DFT results

1. Sc2WMn3 in C2/m, (20-1) surface, ending in half a plane of W over Sc: r2SCAN meta-GGA surface relaxation Δz of the outer W atoms (relative to the slab center, outward positive) -0.41 Å
2. Tl3Sr2PaO6 in C2/m: r2SCAN meta-GGA average Bader volume of Tl 27.6 Å³, average Bader volume of Sr 17.1 Å³, average Bader volume of Pa 15.7 Å³, average Bader volume of O 15.2 Å³
3. Ca3CoRhO6 in P-1, No. 2: r2SCAN+U relative change in cell parameter a (%) for a relative volume change of 1% 0.29, relative change in lattice constant b (%) for a volume expansion of 1% 0.35, percent change in lattice parameter c per 1% change in volume 0.36
4. Au6In in P4/mmm, No. 123: DFT (PBEsol) calculated bandgap energy 0.00 eV
5. Rb2BaO2 in P-3m1, No. 164: r2SCAN+rVV10 energy offset between the first and second valence bands 0.07 eV
6. Zn2BeO3 in Imm2, No. 44, Al substitutional on Zn: DD-RSH-CAM (+/0) CTL above the VBM 5.11 eV, (+/0) CTL below the CBM 0.06 eV
7. BiTlF6 in R-3: HSE06 hybrid DFT calculated bandgap energy 3.47 eV
8. TiNbMnRu in P4mm, No. 99: r2SCAN meta-GGA incompressibility 227 GPa
9. BaAgSb in P63/mmc, No. 194, Ag-site vacancy, in the growth limit that most favours this defect: r2SCAN+rVV10 with HSE06 band edges midgap formation energy -0.18 eV
10. zincblende boron nitride, uniaxial strain ε = -1.5% along [111]: PET-OMat-S+D3(BJ) (machine-learned potential) V/N 5.8 Å³/atom [expt.: unstrained BN (F-43m): volume = 5.91 Å³/atom (diffraction)]
11. tribarium tungstate in Fm-3m, No. 225: r2SCAN meta-GGA band gap Eg neglecting spin-orbit coupling (r2SCAN) 3.14 eV
12. CdAsP in C2, No. 5: DFT-LDA DOS within ~0.2 eV of EF 0.311 states/eV per atom